Formula, Symmetry, Case, measured, Method, Remark, Result
Ga2ZnSe2S2, C2, -, -, r2SCAN meta-GGA, -, "strongest infrared line wavenumber 318 1/cm; IIR of the strongest band 366 km/mol; summed IR intensity ΣI_IR 1819 km/mol; ωLO,max 367 1/cm"
cubic PbHfO3, Pm-3m, -, -, r²SCAN shifted to the HSE06 gap, -, direct optical absorption onset E_onset at 10 μm⁻¹ 4.10 eV; α at 589 nm (direct transitions only) 0.00 per μm; photovoltaic efficiency limit of a 0.5 μm film from direct optical transitions 1.2 %
AgSbS2, P2_1/m, -, -, r²SCAN+rVV10, -, hole DOS effective mass 1.7 m₀; effective valence band density of states (300 K) 5.3e+19 cm⁻³; energy spacing of the two uppermost valence bands 0.41 eV
Sr2PdZn3Ga4, P-4m2, "(001) surface, ending in Sr over Ga", -, r2SCAN meta-GGA, -, work function 2.37 eV
KPbCrF6, P-31c, -, -, r²SCAN + spin-orbit coupling, -, m_orb(Cr) for M ∥ c -0.032 μ_B; orbital magnetic moment of chromium with spins along [1 −1 0] -0.031 μ_B
cubic AlAs(110)/hexagonal WSe2(0001) interface, -, -, -, r²SCAN+rVV10 with HSE06 band edges, -, valence band offset (film relative to the substrate) -0.618 eV; conduction band offset (film relative to the substrate) -0.0540 eV
copper zirconium silicide Cu2ZrSi, Cmcm, -, -, r2SCAN meta-GGA, -, mean Cu Bader volume 14.0 Å^3; mean Zr Bader volume 13.9 Å^3; mean Si Bader volume 16.2 Å^3
SnMgTeO6, P-31c, -, -, r2SCAN meta-GGA, -, constant-volume specific heat capacity at 298 K 0.442 J/g·K
tantalum selenide TaSe3, Pmmn, -, -, r²SCAN+rVV10, -, mean Ta Bader volume 12.8 Å^3; mean Se Bader volume 26.1 Å^3
CsH3Cu2S2O10, C2/m, -, -, HSE06 hybrid DFT, "doubtful: the k-points may have missed a band edge, or a crossing of bands", calculated VBM–CBM gap 0.16 eV
B2 CoTi, Pm-3m, -, "formation enthalpy -82.6 kJ/mol, or -0.428 eV/atom (298 K, direct synthesis calorimetry)", r2SCAN meta-GGA, -, formation energy -0.41 eV per atom
strontium zinc arsenide Sr2Zn2As3, C2/m, "Te_As center, 4i site, fractional coordinates 0.35, 0, 0.71, growth regime where this defect forms most readily", -, r²SCAN with HSE06 band edges, -, formation energy at the VBM for charge state +1 1.03 eV; formation energy at the VBM for charge state 0 1.67 eV